Computed values

When Zn5Pt6Zr (space group Cmmm, No. 65) is calculated with r²SCAN, the mean atomic volume is 14.9 A^3/atom.

We ran r²SCAN+U on PuSrK2Br6 (space group P21/c, No. 14) and found that its mean atomic volume is 36.7 A^3/atom.

When MoBaTlF6 (space group P-31c, No. 163) is calculated with r²SCAN+U, the mean atomic volume is 18.0 A^3/atom.

We ran SevenNet-l3i5 (machine-learned potential) on NaCN (space group Cc, No. 9) (pressurized to 0.5 GPa) and found that its mean atomic volume is 16.9 A^3/atom.

As measured, CoWB (Pnma) has a volume of 10.20 Å³/atom (diffraction). We ran r²SCAN on CoWB (space group C2/m, No. 12) and found that its mean atomic volume is 10.2 A^3/atom.

When ZnIrCa2C (space group P4/mmm, No. 123) (pressurized to 10 GPa) is calculated with PBEsol, the mean atomic volume is 17.3 A^3/atom.

When Sn4Cu8Ca3 (space group P63mc, No. 186) is calculated with r²SCAN, the mean atomic volume is 18.3 A^3/atom.

When Nb4ZnC3 (space group P63/mmc) is calculated with r²SCAN, the mean atomic volume is 12.9 A^3/atom.